Simulation summary

We ran r²SCAN on NiAu2Zn in P4/mmm and found that its bulk modulus is 162 GPa.
When Na$_{3}$NpSb$_{2}$Se$_{6}$ in C2/m is calculated with r²SCAN+rVV10, the sizes of spin moments (with spin-orbit coupling, Np) is 3.58 μB.
When PuC$_{10}$O$_{2}$N$_{2}$H$_{10}$Cl$_{4}$ in P$\bar{1}$ is calculated with r²SCAN+rVV10, the quadrupole coupling size (O) is 1.47 MHz and the highest NQR line (O) is 0.442 MHz.
When a random solid solution of Hg$_{0.486}$Mg$_{0.514}$Te in F$\bar{4}$3m is calculated with r²SCAN+rVV10, the mean nearest neighbour distances (Hg–Te) is 2.83 Å and the mean nearest neighbour distances (Mg–Te) is 2.78 Å.
When Ni$_{4}$PdIn in F$\bar{4}$3m is calculated with r²SCAN, the net magnetic moment is 0.28 μB per atom.
When nitinol in P31m is calculated with r²SCAN, the magnetisation is 0.17 T and the spin polarisation at Fermi level is 28 %.
We ran GGA-PBEsol on a neutral aluminum monovacancy (V$_{\mathrm{Al}}$) (site 2 of 2) in Ga$_{2}$Al$_{3}$N$_{5}$ in C2/m (pure-element reservoirs, 40-atom supercell) and found that its formation energy is 7.24 eV.
When Ti$_{4}$C$_{2}$AsP in P$\bar{6}$m2 is calculated with r²SCAN, the shear modulus is 97.7 GPa, the Young's modulus is 250 GPa, the Poisson ratio is 0.28, the density is 5.16 g/cm³, the hydrostatic bulk modulus is 186 GPa and the universal anisotropy index is 1.1.
We ran r²SCAN+U on Ac$_{3}$NiGa$_{2}$O$_{9}$ in P$\bar{3}$m1 and found that its quadrupole coupling size (Ga) is 1.72 MHz and its highest NQR line (Ga) is 0.861 MHz.
We ran r²SCAN+rVV10 on AuSbTe4 in C2/m and found that its elastic constant (C46) is -3.5 GPa.
We ran PET-OMat-S (machine-learned potential) on Si$_{7}$Ge$_{9}$ in P3m1 (uniaxial [0001] strain of +1.6%) and found that its volume is 22.4 Å³ per atom.
We ran r²SCAN+rVV10 on AlSnTaO$_{6}$ in P$\bar{4}$2$_{1}$m and found that its density is 7.19 g/cm³, its energy above competing phases is 41 meV/atom and its cohesive energy is 6.41 eV/atom.
We ran GGA-PBEsol on strontium carbonate in R3m (uniaxial [1$\bar{1}$00] strain of +1%) and found that its volume is 12.7 Å³ per atom. When unstrained SrCO3 (Pnma) is measured, the volume is 12.95 Å³/atom (diffraction).
When TiCu$_{2}$P in I4$_{1}$/amd is calculated with r²SCAN, the mean phonon frequency (Ti) is 225 cm-1, the mean phonon frequency (Cu) is 171 cm-1 and the mean phonon frequency (P) is 308 cm-1.
We ran r²SCAN on La$_{2}$Pd$_{3}$SnGe$_{4}$ in P$\bar{4}$m2 and found that its computed band gap with spin-orbit coupling is 0.00 eV.
When O vacancy in YZnAsO in P4/nmm is calculated with r²SCAN with HSE06 band edges (remark: further charges may be stable), the emission width at 300 K (hole capture at charge 0) is 0.40 eV.
We ran r²SCAN+rVV10 on CH$_{7}$N$_{7}$O$_{4}$ in Pc and found that its energy above hull is 481 meV/atom, its cohesive energy is 3.84 eV/atom and its density is 1.80 g/cm³.
We ran r²SCAN with HSE06 band edges on a germanium monovacancy (V$_{\mathrm{Ge}}$) in BeGeN$_{2}$ in Pna2$_{1}$ (remark: further charges may be stable) and found that its transition level above valence band (+4/+3) is 0.32 eV, its transition level below conduction band (+4/+3) is 4.71 eV, its transition level above valence band (+3/+2) is 0.63 eV, its transition level below conduction band (+3/+2) is 4.40 eV, its transition level above valence band (+2/+1) is 1.35 eV and its transition level below conduction band (+2/+1) is 3.68 eV.
When Ca2MgPd4As3 in P-4m2 is calculated with r²SCAN, the mean Bader basin volume (Ca) is 13.9 Å³, the mean Bader basin volume (Mg) is 6.2 Å³, the mean Bader basin volume (Pd) is 22.3 Å³ and the mean Bader basin volume (As) is 22.3 Å³.
When YTh$_{3}$O$_{8}$ in C2/m is calculated with r²SCAN, the formation energy is -3.88 eV per atom.
We ran r²SCAN+rVV10 on AgAlTeS in I2$_{1}$2$_{1}$2$_{1}$ and found that its field gradient Vzz (Ag) is 3.69 ×10²¹ V/m², its field gradient's asymmetry (Ag) is 0.97, its field gradient Vzz (Al) is -0.44 ×10²¹ V/m², its field gradient's asymmetry (Al) is 0.85, its quadrupole coupling size (Al) is 1.56 MHz and its highest NQR line (Al) is 0.422 MHz.
We ran HSE06 + SOC on holes in orthorhombic magnesium silicon nitride and found that its highest power factor over relaxation time (300 K) is 16 ×10¹⁰ W/(m K² s), its highest power factor over relaxation time (600 K) is 38 ×10¹⁰ W/(m K² s) and its highest power factor over relaxation time (900 K) is 51 ×10¹⁰ W/(m K² s).
When AsSe$_{2}$ in R$\bar{3}$m (in the SbSe$_{2}$ lattice) is calculated with HSE06+D3(BJ), the density of states within about 0.2 eV of the Fermi level is 0.571 states/eV per atom.
When Hf$_{2}$IrCo$_{3}$ in R$\bar{3}$m is calculated with HISS, the net magnetic moment is 0.59 μB per atom.
When K2TlPaF8 in I-4m2 is calculated with r²SCAN, the field gradient Vzz (Tl) is -3.85 ×10²¹ V/m², the field gradient's asymmetry (Tl) is 0.00, the field gradient Vzz (Pa) is 0.78 ×10²¹ V/m², the field gradient's asymmetry (Pa) is 0.00, the field gradient Vzz (F) is 4.88 ×10²¹ V/m² and the field gradient's asymmetry (F) is 0.17.
When the NbB$_{2}$/3C-SiC (100) contact is calculated with r²SCAN, the interface energy is 2.59 J/m².
When BeCdSe2 in I-42d is calculated with PET-MAD-S 1.6 (machine-learned potential), the lowest optical phonon at the zone centre (negative if imaginary) is 62.68 cm⁻¹.
We ran r²SCAN on CaNi2AsN in Cmcm and found that its plasma frequency is 2.14 eV, its rms Fermi velocity is 2.20 ×10⁵ m/s, its resistivity times mean free path is 26.1 ×10⁻¹⁶ Ω m², its lowest plasma frequency is 1.67 eV, its highest plasma frequency is 2.76 eV and its resistivity times mean free path along best axis is 17.2 ×10⁻¹⁶ Ω m².
We ran r²SCAN with HSE06 band edges on interstitial Cr in beta-Ga2O3 in C2/m (remark: further charges may be stable) and found that its transition level above valence band (+4/+3) is 0.96 eV, its transition level below conduction band (+4/+3) is 3.22 eV, its transition level above valence band (+3/+1) is 3.67 eV, its transition level below conduction band (+3/+1) is 0.51 eV, its transition level above valence band (+1/0) is 3.87 eV and its transition level below conduction band (+1/0) is 0.31 eV.
We ran r²SCAN on La$_{7}$Pd$_{17}$P$_{12}$ in C2/m and found that its elastic constant (C11) is 212 GPa, its elastic constant (C12) is 88.7 GPa, its elastic constant (C13) is 102 GPa, its elastic constant (C22) is 191 GPa, its elastic constant (C23) is 105 GPa and its elastic constant (C33) is 202 GPa.
When Ca$_{2}$AgGe in P4/mmm is calculated with r²SCAN, the field gradient Vzz (Ca) is -1.31 ×10²¹ V/m², the field gradient's asymmetry (Ca) is 0.08, the quadrupole coupling size (Ca) is 1.30 MHz, the highest NQR line (Ca) is 0.277 MHz, the field gradient Vzz (Ag) is -5.19 ×10²¹ V/m² and the field gradient's asymmetry (Ag) is 0.00.
We ran r²SCAN on AgH$_{3}$F$_{4}$ in R$\bar{3}$c and found that its field gradient Vzz (Ag) is 2.97 ×10²¹ V/m², its field gradient's asymmetry (Ag) is 0.00, its field gradient Vzz (H) is 2.37 ×10²¹ V/m², its field gradient's asymmetry (H) is 0.02, its quadrupole coupling size (H) is 0.164 MHz and its highest NQR line (H) is 0.124 MHz.